crystal  symmetry  system  functional  remark  theoretical bandgap energy [eV]  measured
Ba2H2Po  No. 139  -  r2SCAN+rVV10  -  1.7  -
V2PmCs3O8  No. 164  -  HSE06  4f levels left out  4.9  -
Al3BaGe2  No. 12  -  r2SCAN  -  0.0  -
CsRb2I3Br6  C2/m  -  PBEsol  -  1.7  -
NaAgHfCl6  P-31c  -  r2SCAN+rVV10  -  3.3  -
Na3Fr2Cl5  No. 71  -  HSE06  -  5.6  -
Ag5IO6  R-3c  -  r2SCAN  -  0.3  band gap 1.4 eV (optical)
AuPS2  No. 8  -  r2SCAN+rVV10  -  0.6  -
In2AuNi2  No. 127  -  BEEF-vdW  -  0.0  -
PuCs3F7  No. 8  -  HSE06  -  4.1  -
ZrScSe3  No. 12  -  HSE06  -  0.0  -
Al2In3P2Sb3  No. 160  -3% equibiaxial strain in (0001)  r2SCAN+D3(BJ)-ATM+SOC  -  0.0  -
IrTiCa  No. 129  -  r2SCAN  -  0.0  -
SrPt3Ge2  P6/mmm  -  HSE06  -  0.0  -
Y2Sr3O6  No. 139  keeping the Sr3Sc2O6 lattice  PBEsol  -  2.9  -
CHKN2  No. 19  -  HSE06  -  5.3  -
BiNd2O2  No. 139  -  HSE06  -  0.0  -
C8H5NO3  No. 14  -  HSE06  -  2.8  -
Al14Cu3S24  No. 8  -  HSE06  -  0.2  -
GaS  No. 166  -  HSE06  -  2.4  GaS (3-layer polytype, R-3m): band gap 2.55 eV (film, room-temperature photoluminescence)
InZn5  No. 12  -  r2SCAN  -  0.0  -
Ir10VTa  No. 44  +3.6% equibiaxial strain in (001)  PBEsol  -  0.0  -
ZrW2S5Se  Cm  +2.25% biaxial strain in the (001) plane  LAK  -  0.0  -
HgBaSe2  No. 26  -  r2SCAN0  -  2.4  band gap 1.56 eV (optical diffuse reflectance spectroscopy)